Simulation summary

C10H4Cl8N2Zn in P42nm was studied in r2SCAN+rVV10, where its number of 3d electrons per zinc atom in filled states equals 10, its centroid of the occupied Zn 3d PDOS (E_VBM = 0) equals -4.68 eV, its number of 2p electrons per carbon atom in filled states equals 2.5, its centroid of the occupied C 2p PDOS (E_VBM = 0) equals -5.22 eV, its number of 2p electrons per nitrogen atom in filled states equals 3.6 and its centroid of the occupied N 2p PDOS (E_VBM = 0) equals -4.44 eV.

Conduction electrons in tetragonal ordered AgIn0.5Al0.5Te2 in I-4, tetragonal was studied in r2SCAN + spin-orbit coupling, where its thermopower S with 1e+18 carriers/cm³ at 600 K equals -319 μV K⁻¹, its thermopower S with 1e+19 carriers/cm³ at 600 K equals -152 μV K⁻¹ and its thermopower S with 1e+20 carriers/cm³ at 600 K equals -95 μV K⁻¹.

Ca2RhHfO6 in P21/c was studied in DFT-r2SCAN (remark: may be too low, without LO-TO splitting), where its high-frequency edge of the phonon DOS equals 775 1/cm.

rock-salt barium oxide in Fm-3m, cubic (at 2 GPa) was studied in DFT (LDA), where its orientationally averaged electronic relative permittivity εr,∞ equals 4.305, its long-wavelength index of refraction (isotropic average) equals 2.075 and its birefringence Δn (ne − no) equals 0.000. In experiments on BaO (Fm-3m) at ambient pressure, the electronic permittivity is 3.9 (from n squared). In experiments on BaO (rock-salt, Fm-3m) at ambient pressure, the refractive index is 1.98 (at 589 nm).

Within DFT-HSE06, a (213) slab of tetragonal terbium thiophosphate in I4_1/acd, tetragonal (terminated by S (out of PS), with 2 S (out of Tb2S2), S, 2 S, 2 Tb (out of Tb2S2), P (out of PS) and P3S3 beneath, from the bulk band edges) (remark: 4f levels left out) is found to have a surface electron affinity of 3.93 eV.

hexagonal gadolinium cadmium aluminum sulfide Gd3CdAlS7 in P6_3, hexagonal was studied in DFT-r2SCAN, where its bulk modulus B0 equals 59 GPa.

monoclinic calcium vanadium fluoride CaVF5 in P2_1/c, monoclinic was studied in r2SCAN+U, where its electron effective mass mn* (density of states) equals 36 mₑ, its effective density of states in the conduction band at room temperature equals 5.4e+21 cm⁻³, its energy difference from the first conduction band to the next with the same spin equals 0.01 eV, its effective hole mass for density of states calculations equals 44 mₑ, its Nv at room temperature equals 7.4e+21 cm⁻³ and its spacing between the uppermost valence band and the next one of like spin equals 0.01 eV.

Within r2SCAN+U, a (120) slab of betaII-lithium iron silicate (Li-terminated, with FeO, a half-occupied layer of O and LiO beneath) is found to have a magnetization integrated within the sphere around each topmost Fe atom of 3.29 μB.

LaRh in Cmcm was studied in DFT-PBEsol, where its average volume per atom equals 22.6 Å3/atom.

H_i in rhombohedral yttrium molybdenum oxide Y6MoO12 in R-3, rhombohedral was studied in DFT-HSE06 (remark: further charges may be stable), where its zero-phonon line (ZPL) for hole capture at q = 0 equals 2.92 eV, its dFC (hole capture, initial charge state 0) equals 1.10 eV, its average phonon energy ⟨ħω⟩ for hole trapping at a defect of charge 0 equals 75 meV, its lower limit on the Huang–Rhys factor for hole capture by a center of charge 0 equals 14.7, its classical hole capture barrier (q = 0) equals 0.75 eV and its photoluminescence peak energy for radiative recombination of a valence-band hole with the defect in charge state 0 equals 1.82 eV.

Within DFT-r2SCAN, tetragonal Mg-Ti-Rh-Zn compound MgTiRhZn in P4mm, tetragonal is found to have a dNN(Ti–Rh) of 2.56 angstrom, a dNN(Ti–Zn) of 2.73 angstrom and a dNN(Mg–Zn) of 2.83 angstrom.

Within r2SCAN+rVV10, 2H-molybdenum ditelluride in P6_3/mmc, hexagonal (+6.75% shear strain between [1-100] and [0001]) is found to have a calculated lowest direct band-gap energy E_dir of 1.080 eV. Measurements on unstrained MoTe2 (P63/mmc) find a smallest direct gap of 1.06 eV (spectroscopic ellipsometry).

triclinic ordered Cs0.25Rb0.75AsH in P1, triclinic was studied in TASK, where its effective mass of electrons equals 0.72 mₑ.

Within r2SCAN+U, monoclinic sodium chromium molybdenum fluoride NaCr2MoF8 in C2/m, monoclinic is found to have an electron effective mass mn* (density of states) of 4.2 mₑ, an effective density of states in the conduction band at room temperature of 2.1e+20 cm⁻³, an energy difference from the first conduction band to the next with the same spin of 0.16 eV, an effective mass of a hole (m*h) of 29 mₑ, an effective hole mass for density of states calculations of 15 mₑ and a Nv at room temperature of 1.5e+21 cm⁻³.

Within r2SCANh, LuVO3 perovskite is found to have an enthalpy of formation of -3.38 eV atom⁻¹.

Within DFT-r2SCAN, orthorhombic K2BC3N3 in Fdd2, orthorhombic is found to have an a-axis hole mass mh,a of 4.0 mₑ, a hole mass along the b-axis of 4.7 mₑ and a c-axis hole mass mh,c of 8.4 mₑ.

Within DFT-r2SCAN, cubic titanium manganese carbide Ti4Mn2C in Fd-3m, cubic is found to have a maximum on-site magnetic moment of 2.94 μB, a magnetisation μ0M of 0.28 T, a magnitude of the spin polarisation of the Fermi-level density of states of 13 % and an energetic preference for ferromagnetism over the lowest-lying alternative ordering of 97 meV per magnetic atom.

rhombohedral Bi6AsO12 in R-3, rhombohedral was studied in DFT-r2SCAN, where its ρ × λ (worst axis) equals 41.2 ×10⁻¹⁶ Ω m².

Within DFT-HSE06, SmRu3B2 in P6/mmm is found to have a near-Fermi-level density of states (DOS, window half-width ≈ 0.4 eV) of 0.463 states/eV per atom, a spin polarisation in the vicinity of the Fermi level of 32.21 % and a maximum atom-resolved spin moment of 5.202 μB.

cubic mercury telluride in F-43m, cubic (-4.5% biaxial strain in the (001) plane) was studied in Stillinger-Weber (force field), where its wavenumber of the lowest-lying optical phonon at the Brillouin zone centre (negative if imaginary) equals 172.1 1/cm.

The (210) surface of La2ZnO4 in Pnma was studied in DFT-r2SCAN, where its surface energy per unit area equals 0.67 J m-2.

Within SCAN, tetragonal Zr-Zn-Al compound ZrZnAl2 in P4/mmm, tetragonal is found to have a near-Fermi-level density of states (DOS, window half-width ≈ 0.2 eV) of 0.240 states/eV per atom.

amorphous La50Hf36Bi14 oxide was studied in r2SCAN+rVV10 (remark: a learned potential made the glass; this method failed its lab check; its conductivities tend to be low), where its diffuson thermal conductivity (Allen-Feldman) at room temperature equals 0.687 W/mK and its α(300 K) equals 0.314 mm²/s.

Within DFT-r2SCAN, monoclinic Mn-Co-Ni compound MnCo2Ni8 in C2/m, monoclinic is found to have a Mn atomic magnetic moment μ(Mn) of 3.51 μB and a Co atomic magnetic moment μ(Co) of 2.05 μB.

Within r2SCAN+rVV10, trigonal gallium tin tantalum sulfide GaSnTaS5 in P-3, trigonal is found to have a density ρ of 5.06 g/cm³, an energy above the convex hull of competing phases of 60 meV per atom, a cohesive energy per atom of 4.59 eV atom⁻¹ and an electronic density of states at the Fermi level N(EF) of 0.17 per eV per atom.

Within HSE06 + spin-orbit coupling, holes in the valence band of soddyite (U2SiO8·2H2O) is found to have a thermopower S with 1e+18 carriers/cm³ at 600 K of 673 μV K⁻¹, a thermopower S with 1e+19 carriers/cm³ at 600 K of 475 μV K⁻¹, a thermopower S with 1e+20 carriers/cm³ at 600 K of 282 μV K⁻¹ and a thermopower S with 1e+21 carriers/cm³ at 600 K of 105 μV K⁻¹.

tetragonal Hf-Zn-Al compound Hf3ZnAl2 in P4/mmm, tetragonal was studied in DFT-PBEsol, where its ρ0λ within the basal plane equals 8.322 10⁻¹⁶ Ω m², its ρλ figure of merit for c-axis transport equals 18.46 10⁻¹⁶ Ω m², its ν_VRH equals 0.310, its longitudinal acoustic velocity (polycrystalline average) equals 4.291 km/s, its transverse elastic wave velocity in the polycrystal equals 2.253 km/s and its Debye temperature from elastic wave velocities equals 286.6 K.

Within DFT-r2SCAN, rhombohedral Al4BiAsSb2 in R3m, rhombohedral is found to have a density ρ of 4.643 g/cm³, an average distance from each atom to its closest neighbor of 2.606 angstrom, a lattice parameter a of 4.313 angstrom, a c lattice constant of 42.32 angstrom and an avg. NN distance at the Bi site (4 neighbors) of 2.701 angstrom.

BaRu4Sb12 in Im-3 was studied in DFT-r2SCAN, where its dNN(Ru–Sb) equals 2.65 angstrom and its dNN(Ba–Sb) equals 3.56 angstrom.

CoAsTe in Pbca was studied in DFT-r2SCAN, where its average Co Bader charge equals 0.16 e, its average As Bader charge equals -0.12 e and its average Te Bader charge equals -0.04 e.

Within DFT-HSE06, tetragonal MoO(PO4) in P4/n, tetragonal is found to have an ε∞ of 3.84, an index of refraction (n) of 1.96, a birefringence of 0.061, a sub-bandgap reflectance of 0.105 and a clamped-ion polarisability of 9.22 Å³ per formula unit.

Within HISS, Cu_Ge in a sheet of germanium monosulfide (1 in 16) (remark: doubtful) is found to have an ionization potential (IP) of 7.14 eV.